Computed values

CsPt2Se3 (R-3m) by r2SCAN+rVV10 => V_zz(Cs) -7.68 ×10²¹ V/m², Cs quadrupolar asymmetry parameter η_Q 0.00, Cs quadrupolar coupling constant C_Q (absolute value) 0.637 MHz, highest ν_NQR(Cs) 0.137 MHz, V_zz(Se) -11.2 ×10²¹ V/m², Se quadrupolar asymmetry parameter η_Q 0.45
crystalline AuTa/a-HfSiO4 interface, with 7 interfacial O atoms per nm² by DFT (r2SCAN) (remark: a learned potential made the glass; this method failed its lab check) => Φ_m,eff 5.050 eV
C2H10N2Nd2O16S4 (P-1) by r2SCAN+rVV10 => mean Bader basin volume V_Bader of N 12.7 Å^3, mean Bader basin volume V_Bader of H 3.8 Å^3, mean Bader basin volume V_Bader of Nd 15.6 Å^3, mean Bader basin volume V_Bader of C 7.6 Å^3, mean Bader basin volume V_Bader of S 3.4 Å^3, mean Bader basin volume V_Bader of O 15.2 Å^3
ordered Mg0.25Zn0.75O (Pmn2_1) by hybrid DFT (HSE06) => calculated E_g^dir 3.21 eV; vs lab value: Mg0.25Zn0.75O (alloy, wurtzite, P63mc): band gap = 3.8 eV (film, 300 K, optical absorption)
C20H8CoN6S8 (P-1) by r2SCAN+rVV10 => energy above the hull (EAH) 363 meV/atom, crystal binding energy relative to isolated atoms 5.16 eV/atom, crystal density 1.86 g/cm3
Sc5CoAl4 (P4/mmm) by DFT (r2SCAN) => spectral reflectance R(λ) at 450 nm 53 %, spectral reflectance R(λ) at 550 nm 55 %, spectral reflectance R(λ) at 633 nm 55 %, spectral reflectance R(λ) at 650 nm 56 %
Sc7V9O24 (P1), (010) surface, ending in Sc over V2O5, from the bulk band edges by r2SCAN+U => surface electron affinity 2.65 eV
C18H12CuN6S4 (P-1) by r2SCAN+rVV10 => linear pressure coefficient of E_g -19.4 meV/GPa, calculated dE_g/d ln V 0.28 eV, calculated dE_g^dir/d ln V -0.35 eV, hydrostatic bulk modulus 14.4 GPa
BeO (F-43m), +2% biaxial strain in the (110) plane, other dimensions held by DD-RSH-CAM => calculated electronic band gap 10.71 eV; vs lab value: unstrained BeO (wurtzite, P63mc): band gap = 10.6 eV
CrCoRh4Ga2 (P4/mmm) by DFT (r2SCAN) => Rh quadrupolar asymmetry parameter η_Q 0.76
Ti3TaAl2C2 (P3m1) by DFT (PBEsol) => volume per atom 13.7 Å³ per atom
Ce2NOCl (P3m1) by DFT (PBEsol) => bulk modulus B 74 GPa
Sc2RuAu (P4/mmm) by DFT (r2SCAN) => bulk modulus B 132 GPa
TiSbTe (C2/m), neutral missing Sb atom, calculated in a cell of 30 atoms by PBEsol+DMFT => largest paramagnetic-state d-shell local moment at long times 0.159 Bohr magnetons, largest instantaneous d-shell magnetic moment 1.638 Bohr magnetons
orthorhombic AlInN2(100) [wurtzite (11-20)]/cubic SrF2(110) by r2SCAN+rVV10 with HSE06 band edges => hole barrier from AlInN2 into SrF2 4.43 eV, electron barrier from SrF2 into AlInN2 -2.13 eV
MgNi3B2 (P6422) by DFT (r2SCAN) => average phonon wavenumber 333 cm^-1, equivalent Debye temperature for the first phonon frequency moment 640 K, max. phononic bandgap width 67 cm^-1, zero-point energy 62.0 meV/atom, specific heat at constant volume at 298 K 0.535 J/g·K
CdS1−xTex (x = 0.25) (P6_3mc), configurationally random alloy by hybrid DFT (HSE06) => calculated band-gap energy (incl. SOC) 1.57 eV, calculated bowing constant of the band gap 1.88 eV, bowing parameter with spin-orbit coupling 2.30 eV
BaFe2Si2N (I4/mmm) by DFT (r2SCAN) => density of states N(E) averaged over approximately E_F ± 0.2 eV 0.450 states/eV per atom, near-E_F spin polarization -29.62 %, largest atomic spin magnetic moment 2.218 Bohr magnetons
TaN(10-10) [P-6m2] deposited on monoclinic SrGa4O7(100) by r2SCAN+rVV10 with HSE06 band edges (remark: this method failed a lab check: a barrier's change between two metals on one substrate) => E_c − E_F at the interface 2.02 eV, E_F − E_v at the interface 2.36 eV
Si3Ge2Sn (I-4m2), -1.2% uniaxial strain along [001] by DFT (PBEsol) => volume per atom 22.8 Å³ per atom
ordered W2CSi0.5Ge0.5 (P-6m2) by hybrid DFT (HSE06) => volume per atom 13.0 Å³ per atom
Ta3Ge (I-4), at 300 K by DFT (r2SCAN) => third-order anharmonic force in classically sampled thermal configurations as a percent of the harmonic force 12, % of heat-carrying phonon scattering from 4ph processes 4, coherences' conductivity κ_C as a percentage of total lattice thermal conductivity 2
Zr3Al (P63/mmc) by PET-OMAD-S (machine-learned potential) => volume per atom 20.4 Å³ per atom; vs lab value: Zr3Al (Pm-3m): volume = 21.18 Å³/atom (diffraction)
LaYS3 (001) (P2_1/m), La termination above S and, on the other side, S termination above Y by DFT (r2SCAN) => mean E_surf 0.65 J/m², average isotropic surface stress (positive = tensile) 0.7 N/m